{"compound": "LiZr2N3", "space_group": "Cmcm", "method": "hybrid DFT (HSE06)", "volume per atom [Å3/atom]": 13.7}
{"compound": "Ga1 Ru1 Sc1", "space_group": "No. 63", "method": "WC", "volume per atom [Å3/atom]": 16.4}
{"compound": "Nb1 P1 S1", "space_group": "No. 71", "experiment": "volume = 16.08 Å³/atom (diffraction)", "method": "DFT (r2SCAN)", "volume per atom [Å3/atom]": 16.3}
{"compound": "B1 In3 P4", "space_group": "No. 38", "method": "GFN1-xTB (tight binding)", "volume per atom [Å3/atom]": 22.7}
{"compound": "TiMn2Ga", "space_group": "Fm-3m", "system": "+2.4% biaxial strain in the (001) plane", "method": "DFT (r2SCAN)", "remark": "doubtful", "volume per atom [Å3/atom]": 14.6}
{"compound": "Mg3 S1 Se2", "space_group": "No. 71", "system": "-1% isotropic strain within the (001) plane", "method": "DFT-PBEsol", "volume per atom [Å3/atom]": 19.0}
{"compound": "Ca2 Ta1 Te4", "space_group": "No. 10", "method": "DFT (r2SCAN)", "volume per atom [Å3/atom]": 31.7}
{"compound": "Sn0.756Ca0.244Te", "space_group": "Fm-3m", "system": "random alloy", "method": "r2SCAN+rVV10", "volume per atom [Å3/atom]": 32.1}
{"compound": "ordered Na0.8K0.2H", "space_group": "No. 166", "method": "DFT-PBEsol", "volume per atom [Å3/atom]": 15.2}
{"compound": "Ca8 Co1 Pt1", "space_group": "No. 225", "method": "MACE-MPA-0 (machine-learned potential)", "volume per atom [Å3/atom]": 35.6}
{"compound": "B3 Co1 Fe4", "space_group": "No. 140", "method": "DFT (r2SCAN)", "volume per atom [Å3/atom]": 8.9}
{"compound": "Cu2 Se3 Ti1", "space_group": "No. 59", "method": "DFT (r2SCAN)", "volume per atom [Å3/atom]": 22.6}